Simulation summary

## NiIrGaAl [P4mm, tetragonal]
DFT-r2SCAN results
average volume per atom: 13 Å3/atom

## ScTi$_2$Cr$_3$ [P4/mmm, tetragonal]
DFT-PBEsol results
remark: not the ground state
average volume per atom: 15 Å3/atom

## Y3Ni5Si [Imma]
DFT-r2SCAN results
average partial charge on yttrium by Bader partitioning: 1.58 e
average partial charge on nickel by Bader partitioning: -0.93 e
average partial charge on silicon by Bader partitioning: -0.10 e

## La$_2$In$_3$Ge$_2$ [C2/m, monoclinic]
DFT-r2SCAN results
bulk elastic modulus: 61 GPa

## SmVO$_4$ [I4$_1$/amd, tetragonal]
DFT-r2SCAN results
formation energy from the elements: -3.3 eV atom⁻¹

## BiCu$_3$Se$_3$ [R$\bar{3}$, rhombohedral]
DFT-r2SCAN results
stiffness coefficient c$_{11}$: 75.0 GPa
stiffness coefficient c$_{12}$: 30.6 GPa
stiffness coefficient c$_{13}$: 23.8 GPa
stiffness coefficient c$_{33}$: 71.7 GPa
stiffness coefficient c$_{44}$: 3.3 GPa
stiffness coefficient c$_{14}$: 3.0 GPa

## Rb$_3$Ti$_3$O(PO$_4$)$_3$(P$_2$O$_7$) [Pca2$_1$, orthorhombic]
r²SCAN0 results
lattice constant a: 18.255 angstrom
cell parameter along the b axis: 6.276 angstrom
c lattice constant: 14.751 angstrom
observed: a = 18.297, b = 6.304, c = 14.794 Å (orthorhombic, single crystal, 296.15 K, single-crystal XRD, on the paper's own axes)

## Ba$_2$Mg$_2$CuAg [Imma, orthorhombic]
DFT-r2SCAN results
formation energy from the elements: -0.1 eV atom⁻¹

## Li$_2$SrPbO$_4$ [I$\bar{4}$2m, tetragonal]
r²SCAN + SOC results
valence-band spin splitting Δ$_v$: 0.00 meV
spin splitting Δ$_{CB}$: 0.00 meV

## Na2BeSiO4 [P21/c]
DFT-r2SCAN results
bulk elastic modulus: 94 GPa

## Ca$_6$MnSc(BO$_3$)$_6$ [P$\bar{1}$, triclinic]
r²SCAN+U results
remark: the magnetic order is undecided
net magnetization: 0.1 μ_B/atom

## ordered Hg$_{0.5}$Zn$_{0.5}$Se [I$\bar{4}$2d, tetragonal], substitutional fluorine impurity at the selenium site
DFT-HSE06 results
E(+/0) - E$_{VBM}$: 1.00 eV
E$_{CBM}$ - E(+/0): 0.00 eV

## RhPtAuIn [F-43m]
DFT-r2SCAN results
Rh-4d N(E$_F$) per eV per Rh atom: 0.32
Pt-5d N(E$_F$) per eV per Pt atom: 0.11
Au-5d N(E$_F$) per eV per Au atom: 0.092
In-5s N(E$_F$) per eV per In atom: 0.019
In-5p N(E$_F$) per eV per In atom: 0.13

## YAuO$_2$ [P6$_3$/mmc, hexagonal], (10$\bar{1}$0) surface, 15.3 Å film
DFT-r2SCAN results
mean nearest-neighbor separation: 2.072 angstrom
slab thickness between the outermost nuclei: 14.19 angstrom
minimum interatomic distance: 2.011 angstrom

## KEuPSe$_4$ [P2$_1$/m, monoclinic]
DFT-PBEsol results
local spin moment on Eu: 6.71 Bohr magnetons

## Sr$_2$RuNbO$_6$ [I4/m, tetragonal]
DFT-r2SCAN results
Ru quadrupolar coupling constant C$_Q$ (absolute value): 56.0 MHz
Ru NQR frequency ν$_{NQR}$ (highest line): 16.8 MHz
principal EFG component V$_{zz}$ at the Nb site: 0.04 ×10²¹ V/m²
Nb quadrupolar asymmetry parameter η$_Q$: 0.00
Nb quadrupolar coupling constant C$_Q$ (absolute value): 0.312 MHz
Nb NQR frequency ν$_{NQR}$ (highest line): 0.052 MHz

## LuVO$_4$ [P4/nbm, tetragonal]
DFT-r2SCAN results
average volume per atom: 11 Å3/atom
observed: LuVO4 (I41/amd): volume = 12.80 Å³/atom (298 K, diffraction)

## Sc$_2$Pd$_3$Ag [P4mm, tetragonal], +2% biaxial strain in the (001) plane
HLE17 results
electronic DOS in a window of about ±0.2 eV centered on the Fermi energy: 0.596 states/eV per atom

## YTh$_2$B$_6$C$_3$ [P6/mmm, hexagonal]
DFT-r2SCAN results
resistivity × MFP, worst axis: 16.8 ×10⁻¹⁶ Ω m²

## CsSb$_2$S$_4$ [P$\bar{1}$, triclinic], p-type carriers
HSE06 + SOC results
peak τ-scaled power factor σS²/τ at 300 K: 8.6 ×10¹⁰ W/(m K² s)
peak τ-scaled power factor σS²/τ at 600 K: 18 ×10¹⁰ W/(m K² s)

## ordered Hg$_{0.5}$Zn$_{0.5}$S [Pna2$_1$, orthorhombic], +2% biaxial strain in the (001) plane, other dimensions held
PET-MAD-S 1.6 (machine-learned potential) results
lowest optical-branch frequency at the BZ center (negative for an imaginary mode): 27.90 cm^-1

## Au(111)/LaInO$_3$(100)
r²SCAN+rVV10 results
remark: this method failed a lab check: a work of adhesion's change between two substrates
work of separation: 0.96 J m-2
interfacial work of adhesion (bounded above by 2γ of the metal): 0.96 J m-2
contact angle: 102 deg

## BaSr$_2$Al$_9$ [R$\bar{3}$m, rhombohedral]
DFT-r2SCAN results
imaginary dielectric function ε$_2$ (interband only) at 3 eV: 14
imaginary dielectric function ε$_2$ (interband only) at 5 eV: 3.6

## amorphous Hf0.9Sm0.1O1.95 on 4H-SiC
r²SCAN with hybrid band edges results
remark: a learned potential made the glass; this method failed a lab check: barrier for electrons; 4f levels left out
conduction band offset (Hf$_{0.9}$Sm$_{0.1}$O$_{1.95}$ minus 4H-SiC): 0.975 eV